| formula | symmetry | system | functional | remark | result | lab value |
|---|---|---|---|---|---|---|
| S$_{4}$V$_{3}$ | C2/m | - | DFT-r2SCAN | - | F$_{vib}$(50 K) 47 meV/atom; F$_{vib}$(100 K) 46 meV/atom; F$_{vib}$(200 K) 35 meV/atom; F$_{vib}$(298 K) 15 meV/atom; F$_{vib}$(600 K) -85 meV/atom; F$_{vib}$(1000 K) -277 meV/atom | - |
| Pb$_{3}$S$_{2}$Se | Immm | - | WC | doubtful: it includes the strain energy of another functional's geometry | formation energy from the elements -0.5 eV/atom | - |
| YNiZnSi2 | I-4m2 | - | DFT-r2SCAN | - | free-carrier plasma energy without interband screening 4.26 eV; minimum unscreened plasma energy over polarizations 3.82 eV; lowest plasmon energy 16.62 eV; onset of interband transitions 0.45 eV; localised surface plasmon Q factor (−ε$_{1}$/ε$_{2}$) for 633 nm light 0.03; absorptance averaged over the solar spectrum in the opaque limit 47 % | - |
| NaRuF5 | C2/c | - | DFT-r2SCAN | - | hole eff. mass (c direction) 3.6 m_0 | - |
| monolayer BN stacked on monolayer PtSeTe | - | - | HSE06 with r²SCAN's spin-orbit shift | - | calculated band gap of PtSeTe 1.13 eV; calculated band gap of BN 5.65 eV | - |
| Br$_{4}$K$_{2}$NaTl | Cmmm | - | MACE-MPA-0 (machine-learned potential) | - | bulk modulus 16 GPa | - |
| SSe$_{2}$Sn$_{4}$Te | Cmmm | - | DFT-r2SCAN | - | calculated density 5.950 g/cm^3; ⟨d$_{NN}$⟩ 2.972 Å; unit cell dimension a 8.535 Å; lattice constant b 12.09 Å; unit-cell parameter c 4.286 Å; ⟨d⟩ from the Sn site to its 6 NNs 3.026 Å | - |
| Ag$_{2}$HgS$_{3}$SnTe | Cm | - | r²SCAN+rVV10 | - | C46 -0.5 GPa | - |
| Ge$_{2}$Pb$_{2}$STe$_{3}$ | R3m | - | SevenNet-0 (machine-learned potential) | - | lowest Γ-point phonon frequency excluding acoustic modes (imaginary reported as negative) -43.36 cm⁻¹ | - |
| InGaTe3 | P21/c | (001) surface, 22.1 Å film | rMS-RPBEl | - | E$_{vac}$ − E$_{CBM}$ 4.1 eV | - |
| AsK$_{3}$P$_{2}$ | C2/c | under uniaxial strain of -0.8% in the [100] direction | DFT-r2SCAN | - | conduction-band effective mass 1.48 m_0 | - |
| Ba2VO3(PO4) | Cm | - | r²SCAN shifted to the HSE06 gap | - | index of refraction at 589 nm along a principal axis tilted 24° from a 1.75; index of refraction at 589 nm for light polarized 34° from the c-axis 1.79; n (E ∥ b, λ = 589 nm) 1.80 | - |
| amorphous Si62Y38 oxide | - | - | r²SCAN+rVV10 | a learned potential made the glass | ε$_{∞}$ 2.87; zero-frequency dielectric constant 9.32 | - |
| Ag$_{6}$Ga$_{3}$La$_{2}$ | P$\bar{6}$2m | - | DFT-r2SCAN | - | zz component of the La electric-field-gradient tensor in its principal axis system -1.57 ×10²¹ V/m²; lanthanum electric field gradient (EFG) asymmetry parameter 0.00; absolute value of the nuclear quadrupole coupling constant of lanthanum 7.80 MHz; highest nuclear quadrupole resonance frequency of lanthanum 1.67 MHz; zz component of the Ga electric-field-gradient tensor in its principal axis system -1.79 ×10²¹ V/m²; gallium electric field gradient (EFG) asymmetry parameter 0.43 | - |
| IrSb | P6$_{3}$/mmc | - | DFT (LDA) | - | formation energy from the elements -0.2 eV/atom | - |
| Cl$_{9}$Cu$_{2}$MgRb$_{3}$ | P$\bar{3}$m1 | - | r²SCAN shifted to the HSE06 gap | - | refractive index extrapolated to infinite wavelength 2.75; optical permittivity ε$_{opt}$ 7.54; RI at 589 nm 0.83; static electronic birefringence 0.607; birefringence Δn at 589 nm 1.277; absorption threshold for vertical transitions at α = 1 μm⁻¹ 1.10 eV | - |
| Cd2SnGeAs4 | I-4 | - | HSE06 + SOC | - | Seebeck coefficient α at 300 K without doping -496 μV/K; Seebeck coefficient α at 600 K without doping -261 μV/K; Seebeck coefficient α at 900 K without doping -173 μV/K | - |
| C18H48Ge5 | R3 | - | r²SCAN+rVV10 | - | Ge 4s orbital occupancy per atom 1.1; mean energy of the filled germanium 4s states measured from the valence band edge -7.59 eV; Ge 4p orbital occupancy per atom 2.3; C 2p orbital occupancy per atom 3.5; mean energy of the filled carbon 2p states measured from the valence band edge -4.00 eV; H 1s orbital occupancy per atom 0.7 | - |
| Te$_{3}$V | Cmcm | pressurized to 2 GPa | rev-vdW-DF2 | - | electronic DOS in a window of about ±0.2 eV centered on the Fermi energy 0.519 states/eV per atom | - |
| CeZrN2Te | P21/m | - | DFT-HSE06 | - | calculated bandgap 1.1 eV | - |
| B$_{12}$Zr | Fm$\bar{3}$m | - | r²SCAN+D3 | - | bulk modulus 243 GPa | bulk modulus 234 GPa (from elastic constants measured at low temperature) |
| Be$_{4}$Co$_{2}$Rh$_{3}$ | I4/mmm | - | DFT-r2SCAN | - | shear elastic modulus 109 GPa; Young's modulus 279 GPa | - |
| Ba$_{3}$SSr | Pm$\bar{3}$m | - | r²SCAN+rVV10 | - | Ba 5p orbital occupancy per atom 6.0; occupied Ba 5p band center relative to the Fermi level -14.67 eV; S 3p orbital occupancy per atom 5.5; occupied S 3p band center relative to the Fermi level -3.84 eV | - |
| BaBiRb | P6$_{3}$/mmc | - | DFT-PBEsol | - | lowest Γ-point phonon frequency excluding acoustic modes (imaginary reported as negative) 48.69 cm⁻¹ | - |
| Sc2Zn2In | Cmmm | - | DFT-r2SCAN | - | C44 47.8 GPa; C55 54.5 GPa; C66 62.0 GPa | - |
| GeI$_{8}$Li$_{6}$ | Fm$\bar{3}$m | - | r²SCAN+rVV10 | - | energy above hull (E$_{hull}$) 1 meV/atom; cohesive energy per atom 2.85 eV/atom; calculated density 4.40 g/cm^3; formation energy with SOC -1.138 eV/atom | - |
| Sc$_{3}$Si$_{2}$ | P4/mbm | - | DFT-HSE06 | - | electronic DOS in a window of about ±0.2 eV centered on the Fermi energy 0.693 states/eV per atom | - |
| CoGaOsZr | F$\bar{4}$3m | same cell size and shape as ZrFeCoGa | PET-OMat-S (machine-learned potential) | - | VRH shear modulus G 96.83 GPa; modulus of elasticity (Hill average) 260.1 GPa; elastic modulus C$_{11}$ 375.3 GPa; elastic modulus C$_{12}$ 225.9 GPa; elastic modulus C$_{44}$ 115.2 GPa; isotropic Poisson ratio (VRH) 0.343 | - |
| As$_{2}$BaCo$_{2}$O$_{8}$ | R$\bar{3}$ | - | r²SCAN+U | - | relative change in cell parameter a (%) for a relative volume change of 1% 0.09; % change in c per 1% change in cell volume 0.82 | - |
| Ir$_{2}$Ti | Cmmm | - | DFT-r2SCAN | - | reflectance (λ = 450 nm) 62 %; reflectance (λ = 550 nm) 59 %; reflectance (λ = 633 nm) 57 %; reflectance (λ = 650 nm) 56 % | - |
| Br$_{8}$Fe$_{7}$O$_{18}$Sb$_{10}$ | P$\bar{1}$ | - | r²SCAN+U+rVV10 | - | Weiss temperature -6.0 K | - |
| fergusonite NbO$_{4}$Tb | - | at T = 300 K | DFT-r2SCAN | - | frequency ω at which the normalized cumulative κ$_{L}$ reaches 50% 68 cm⁻¹; frequency ω at which the normalized cumulative κ$_{L}$ reaches 90% 288 cm⁻¹ | - |